PBEsol+DMFT run on Y6MnSn2, (10-10) surface slab, about 14 Å thick (on the ordered crystal's own axes), with Pb for the outermost Sn finished: electronic heat capacity coefficient γ = 25.110 mJ/(mol K²)
PBEsol+DMFT run on CrIr3(0001) surface (P6_3/mmc, #194), 6.4 Å film finished: electronic heat capacity coefficient γ = 12.264 mJ/(mol K²)
PBEsol+DMFT run on Ni3In (P6_3/mmc, #194), -1.6% uniaxial strain along [0001] finished: electronic heat capacity coefficient γ = 28.452 mJ/(mol K²); vs experimental value: Ni3In (P63/mmc): Sommerfeld coefficient = 51.6 mJ/(mol K²) (with the phonons' share taken from Ni₃Sn, at a low temperature, from the heat capacity, on a sintered polycrystal)
r2SCAN+rVV10 run on a-AlMgLaOx (Al:Mg:La = 75:19:6) (remark: a learned potential made the glass) finished: vibrational entropy at 300 K = 1.73 k_B per atom, zero-point energy = 85.9 meV/atom
PBEsol+DMFT run on BaNbB4 (P6/mmm, #191) finished: electronic heat capacity coefficient γ = 4.506 mJ/(mol K²)
DFT (r2SCAN) run on LaMg2Cu2 (I4/mmm, #139) finished: energy above hull = 35 meV/atom, cohesive energy = 3.16 eV/atom, states at Fermi level = 0.66 per eV per atom, unenhanced Sommerfeld coefficient = 7.75 mJ/(mol K²), density = 4.96 g/cm³
r2SCAN+rVV10 run on VAsTe4 (C2/m, #12) finished: energy above hull = 89 meV/atom, cohesive energy = 3.19 eV/atom, states at Fermi level = 0.31 per eV per atom, unenhanced Sommerfeld coefficient = 4.38 mJ/(mol K²), density = 6.26 g/cm³, formation energy with spin-orbit coupling = -0.190 eV/atom
DFT-PBEsol run on HfIrAl (F-43m, #216) finished: lowest optical phonon at the zone centre (negative if imaginary) = 142.6 cm⁻¹, mean linear thermal expansion coefficient at 300 K = 5.872 10⁻⁶/K, mean Grüneisen parameter at 300 K = 1.276, heat capacity at constant pressure at 300 K = 74.19 J/(mol K), entropy at 298.15 K = 116.55 J/(mol K)